Li6Ac2O5(O2) in P-1 by DFT-r2SCAN -> hole effective mass at 13° from [111] 0.79 mₑ, hole effective mass at 15° from [1−11] 3.9 mₑ, m_h* (25° from a*) 15 mₑ
Mg8Cd3InTe12 in P1 by HSEsol -> density 4.47 g/cm³, formation energy ΔE_cp relative to the most competing phases 45 meV atom⁻¹
stannite Ag2CdSnS4 by r²SCAN+rVV10 -> basal-plane hole effective mass 0.84 mₑ, c-axis hole effective mass 0.88 mₑ
KAc4F13 in I-4 by DFT-r2SCAN -> energy above the ground-state hull 7 meV atom⁻¹, cohesive energy E_c 5.86 eV/atom, density 7.08 g/cm³, formation enthalpy with spin-orbit coupling -4.389 eV/atom
SrNiSi3(001) in I4mm, top layer Sr, then Si and, on the other side, top layer Ni, then 2 Si by DFT-r2SCAN -> average surface energy of the two slab faces 1.23 J/m2, mean direction-averaged surface stress (tensile positive) 0.4 N/m
Zr13Ti2 in P-1 by DFT-r2SCAN -> EFG tensor eigenvalue V_zz for Ti -1.49 ×10²¹ V/m², η_Q(Ti) 0.12, abs(C_Q) for Ti 8.92 MHz, frequency of the uppermost Ti NQR line 1.91 MHz
Y8RhAu2 in C2/m by DFT-r2SCAN -> magnetization M 0.10 Bohr magnetons per atom
Al2GeSe in I-42d by DFT-HSE06 -> theoretical minimum vertical gap between the valence and conduction bands 2.00 eV, theoretical E_gap with SO coupling 1.80 eV
ZnAl2O4 spinel in Fd-3m by DFT-r2SCAN -> conduction-band Fröhlich electron–phonon coupling constant 1.45, electron polaron stabilization energy 138 meV, electron polaron mass 0.49 mₑ, hole Fröhlich parameter α_h 3.55, hole-polaron binding energy E_b 348 meV, polaronic hole mass 5.4 mₑ
RbCsAg3AuAs2 in Cm by DFT-HSE06 -> cell volume per atom 35.4 A^3/atom
film of Cu2ZnSiTe4(001) on RbErO2(0001) by r²SCAN+rVV10 with HSE06 band edges (remark: 4f levels left out) -> valence-band offset (Cu2ZnSiTe4 minus RbErO2) -0.269 eV, conduction-band offset (Cu2ZnSiTe4 minus RbErO2) -4.48 eV
orthorhombic Y3Ge5 by DFT-r2SCAN -> Fermi-surface variation of the superconducting energy gap Δ calculated with r2SCAN 64 %, clean-limit coherence length (r2SCAN) 55 nm, defect-free London length λ_L with the r2SCAN functional 101 nm, electron–phonon coupling constant times mean square phonon energy in r2SCAN 171 meV², Allen-Dynes logarithmic average frequency ω_ln calculated with the r2SCAN functional 10.8 meV
half-Heusler ThPtSn by DFT-HSE06 -> formation energy -1.28 eV/atom
MnFePt2Ni4 in Pmm2, -1.6% biaxial strain in the (001) plane by DFT-PBEsol -> magnetization M 1.19 Bohr magnetons per atom
Rb3NbF7 in Cm by DFT-HSE06 -> largest sphere-integrated Nb moment magnitude 0.52 μB
C16H18ClNO in P-1 by r²SCAN+rVV10 -> hole band mass in a direction inclined at 11° to [100] 6.6 mₑ, effective hole mass at 13 degrees from the direction perpendicular to the a–c plane 42 mₑ
LuBiO3 in R3c by DFT-r2SCAN -> theoretical minimum vertical gap between the valence and conduction bands 3.69 eV
KInSe2 in I4/mcm by DFT-r2SCAN -> cell volume per atom 28.8 A^3/atom; vs experiment: KInSe2 (C2/c): volume = 31.17 Å³/atom (diffraction)
ordered Na1.5Li0.5Se in P-4m2 by DFT-r2SCAN -> EFG tensor eigenvalue V_zz for Li 0.02 ×10²¹ V/m², η_Q(Li) 0.00, abs(C_Q) for Li 0.019 MHz, frequency of the uppermost Li NQR line 0.010 MHz, EFG tensor eigenvalue V_zz for Se -3.34 ×10²¹ V/m², η_Q(Se) 0.99
Ta2V3Mo3 in Immm by DFT-r2SCAN -> worst-axis ρ_0λ 8.61 ×10⁻¹⁶ Ω m²
Ca2LaMg3 in P4/mmm by DFT-r2SCAN (remark: metallic, and in good metals electrons carry most of the heat) -> electronic thermal conductivity at room temperature from the Wiedemann–Franz law (PBEsol) 11 W/(m·K), Pugh's ratio B/G 1.76, longitudinal acoustic velocity 4.43 km/s, transverse acoustic velocity 2.52 km/s, v_m 2.80 km/s, θ_D 264 K, minimum lattice contribution to the thermal conductivity 0.53 W/(m·K)
Cs3PbHg2Cl9 in P-3m1 by r²SCAN+rVV10 -> mean Bader basin volume V_Bader of Cs 39.7 Å3, mean Bader basin volume V_Bader of Pb 22.1 Å3, mean Bader basin volume V_Bader of Hg 19.1 Å3, mean Bader basin volume V_Bader of Cl 32.1 Å3
Ca3GeS4 in Pmm2 by DFT-r2SCAN (remark: signs depend on the cell's orientation) -> electronic contribution to the electro-optic coefficient r51 11.7 pm/V, electronic contribution to the electro-optic coefficient r33 3.62 pm/V, electronic contribution to the electro-optic coefficient r13 9.85 pm/V, electronic contribution to the electro-optic coefficient r42 0.51 pm/V, electronic contribution to the electro-optic coefficient r23 0.56 pm/V
FeAuO3 in C2/m by r²SCAN+U shifted to the HSE06 gap -> theoretical optical absorption onset relative to E_g 0.51 eV, direct optical absorption onset E_onset at 10 μm⁻¹ 2.90 eV, 589 nm absorption coefficient due to k-conserving transitions 0.12 per μm, ideal PCE at 0.5 μm absorber thickness (direct transitions only) 12.5 %
CaZrSi2O7 in C2, Tm on Ca's site by r²SCAN with HSE06 band edges (remark: further charges may be stable) -> number of unpaired electrons outside 4f shells in charge state +1 0.00, number of unpaired electrons outside 4f shells in charge state 0 1
Sc6Ru5Ir in Immm by DFT-r2SCAN -> stiffness coefficient c11 238 GPa, stiffness coefficient c12 96.3 GPa, stiffness coefficient c13 137 GPa, stiffness coefficient c22 277 GPa, stiffness coefficient c23 95.9 GPa, stiffness coefficient c33 238 GPa
SrCuGe(100) in I41md, thickness t = 8.6 Å by DFT-r2SCAN -> γ_surf 0.99 J/m2
YCo2BGe in I4mm by DFT-PBEsol -> cell volume per atom 13.1 A^3/atom
K2CaCdSb2 in P-4m2 by AM05 -> lowest optical-branch frequency at the BZ center (negative for an imaginary mode) 70.28 1/cm
NdRhSn in P-62m by DFT-r2SCAN -> minimum Rh–Sn interatomic distance 2.79 angstrom, minimum Nd–Rh interatomic distance 3.06 angstrom
Gd3MnAlS7 in P63 by DFT-r2SCAN -> upper limit of the phonon spectrum 490 1/cm, highest zone-center longitudinal optical phonon frequency 490 1/cm, average phonon frequency ⟨ω⟩ 204 1/cm, Debye characteristic temperature from the first moment of the phonon spectrum 392 K, largest phonon band gap 68 1/cm, ZPE 38.0 meV atom⁻¹
Cu5Ge2 in R-3m by DFT-r2SCAN -> electronic DOS at the Fermi energy 0.31 per eV per atom